Compound & Space group & System & Functional & Remark & Result & measured \\
\hline
intermetallic TiAgCu₄ & F4̄3m & shear strain of +4.5% between the [001] and [110] directions & PET-OMat-S (machine-learned potential) & - & lowest optical phonon at the zone centre (negative if imaginary) 84.12 cm⁻¹ & - \\
Li3PmHo2Te6 & C2/m & - & HSE & 4f levels left out & calculated least direct gap 2.18 eV; calculated band gap with spin-orbit coupling 1.20 eV; calculated least direct gap with spin-orbit coupling 2.06 eV & - \\
SnZr₄C₂Se & P6̄m2 & (0001)-plane biaxial strain: -2.25%, cell clamped out of plane & r²SCAN & - & density of states within about 0.2 eV of the Fermi level 0.325 states/eV per atom; energy relative to the unstrained cell 19.01 meV/atom; mean in-plane stress, positive in tension -8.187 GPa & - \\
Fe₂VO₇P & Cm & - & r2SCAN+U & - & magnetic moment 0.7 μB/atom & - \\
strontium zirconium iridium oxide Sr₂ZrIrO₆ & I4/m & - & HSE & - & calculated least direct gap 1.00 eV & - \\
rhombohedral Bi₂Te₃ & - & point defect Bi_{Te}, on the 6c site with fractional coordinates (0, 0, 0.21) & r2SCAN+rVV10 with HSE06 band edges & - & transition level above valence band (0/-1) 0.00 eV; transition level below conduction band (0/-1) 0.85 eV & - \\
iridium antimonide IrSb₂ & P2₁/c & - & r²SCAN & - & rms displacement along one axis at 298 K (Ir) 0.057 Å; rms displacement along one axis at 298 K (Sb) 0.064 Å & - \\
rubidium iridium selenide RbIrSe₂ & R3̄m & - & GAM & - & volume 25 Å³/atom & - \\
AgMgNiF6 & C2/c & - & r2SCAN+U & - & calculated band gap 0.5 eV & - \\
terbium palladium silicide TbPd₂Si₂ & I4/mmm & (001) surface, top layer half a plane of Si, then Tb & r²SCAN & - & work function 4.3 eV & - \\
NiPd6Zn2 & P42/mnm & - & r²SCAN & - & nearest neighbours (Ni–Pd) 2.53 Å; nearest neighbours (Pd–Zn) 2.61 Å & - \\
Nd3AlS6 & Cmc21 & - & HSEsol & - & volume 24 Å³/atom & - \\
barium gallium silicide Ba₂GaSi₃ & Fmmm & - & r²SCAN & - & unscreened plasma energy of free electrons 3.67 eV; least unscreened plasma energy over polarisations 2.19 eV; lowest plasmon 11.70 eV; sunlight absorbed by an opaque piece 52 %; daylight through a 10 nm film 49 %; width of hyperbolic range 0.00 eV & - \\
TiTaWRh & P4mm & - & r²SCAN & - & absorption of a small sphere in water (400 to 700 nm) 12 μm²/μm³; absorption of a small sphere in water (700 to 1350 nm) 3.0 μm²/μm³ & - \\
intermetallic Y₃Au₄In₂ & Amm2 & - & r²SCAN & - & electrons per atom (filled shells, Y 4d) 2.1; band centre from the Fermi level (filled shells, Y 4d) -2.54 eV; electrons per atom (filled shells, Au 5d) 9.6; band centre from the Fermi level (filled shells, Au 5d) -5.01 eV; electrons per atom (filled shells, In 5s) 1.2; band centre from the Fermi level (filled shells, In 5s) -5.93 eV & - \\
intermetallic VCoNiZn & P4mm & - & r²SCAN & - & reflectance (450 nm) 54 %; reflectance (550 nm) 53 %; reflectance (633 nm) 54 %; reflectance (650 nm) 55 % & - \\
copper zirconium oxide CuZrO₃ & P1̄ & - & r²SCAN & - & density 5.89 g/cm³; energy above competing phases 70 meV/atom; cohesive energy 6.10 eV/atom & - \\
ottemannite (Sn₂S₃) & - & uniaxial strain ∥ [010]: +0.5% & GGA-PBEsol & - & lowest optical phonon at the zone centre (negative if imaginary) 32.18 cm⁻¹ & - \\
intermetallic PdNi₈ & I4/mmm & - & EAM (force field) & - & lowest optical phonon at the zone centre (negative if imaginary) 147.3 cm⁻¹ & - \\
tantalum germanide Ta₅Ge₃ & I4/mcm & (310) surface & r²SCAN & - & surface energy 2.2 J/m2 & - \\
KInBr4 & Pnna & Sn on In's site, in the growth that favours it most & r2SCAN+rVV10 with HSE06 band edges & - & formation energy with Fermi level at valence band top (charge +1) -1.10 eV; formation energy with Fermi level at valence band top (charge 0) 1.14 eV; formation energy with Fermi level at valence band top (charge -1) 3.68 eV & - \\
Mo₃Ti/ZrO₂ & - & - & r2SCAN with HSE06 band edges & a learned potential made the glass; doubtful & hole barrier 3.918 eV & - \\
sodium barium copper sulfide NaBa₂Cu₃S₅ & C2/m & - & BLYP & - & volume 23 Å³/atom & volume = 21.12 Å³/atom (150 K, diffraction) \\
intermetallic BaZnGa & P6̄m2 & - & r²SCAN & - & resistivity times mean free path along worst axis 49.1 ×10⁻¹⁶ Ω m²; spin polarisation of current -11 % & - \\
TiZrZn₁₂Ba₁₂S₂₈ & I4/m & - & HSEsol & - & calculated least direct gap 2.23 eV; calculated band gap with spin-orbit coupling 2.18 eV; density 4.53 g/cm³; energy above competing phases 10 meV/atom & - \\
intermetallic CaYPt & C2/m & - & r²SCAN & - & states at the Fermi level per eV per atom of its element (Ca 3d) 0.51; states at the Fermi level per eV per atom of its element (Y 4d) 1.31; states at the Fermi level per eV per atom of its element (Pt 5d) 0.11 & - \\
In2Te5 & C2/m & electrons & r2SCAN with spin–orbit coupling & The undoped crystal's own electrons and holes change the coefficient by 10 μV/K or more up to 10¹⁸ per cm³ at 900 K, and the second set's often at heavier doping and lower temperature too. Those values hang on the gap, and on giving electrons and holes the same relaxation time. r2SCAN usually makes a gap too narrow & Seebeck coefficient at 300 K (doping 1e+18 per cm³) -385 μV/K; Seebeck coefficient at 300 K (doping 1e+19 per cm³) -202 μV/K; Seebeck coefficient at 300 K (doping 1e+20 per cm³) -90 μV/K; Seebeck coefficient at 300 K (doping 1e+21 per cm³) -27 μV/K & - \\
VZnP₂O₇ & P1̄ & - & HSE & - & sizes of the largest moments within atomic spheres (V) 2.25 μB & - \\
barium calcium gold phosphide BaCaAuP & F4̄3m & - & HSE12s & - & calculated smallest direct gap 1.282 eV & - \\
ordered In₀.₈Al₀.₂P & Imm2 & with the lattice vectors of In₄AlAs₅ & mBEEF & - & calculated band gap 0.9 eV & In0.8Al0.2P (P63mc): band gap = 1.8 eV (nanostructure, 300 K, broad cathodoluminescence peak assigned to the shell) \\
HgCdTeSe & R3m & Sm on Hg's site, in the growth that favours it most & r2SCAN+rVV10 with HSE06 band edges & - & formation energy with Fermi level at valence band top (charge +1) 1.39 eV; formation energy with Fermi level at valence band top (charge 0) 1.79 eV & - \\
intermetallic Sr₃Ni₄In₂ & C2/m & - & r²SCAN & - & field gradient Vzz (In) 16.9 ×10²¹ V/m²; field gradient's asymmetry (In) 0.15; quadrupole coupling size (In) 315 MHz; highest NQR line (In) 52.4 MHz & - \\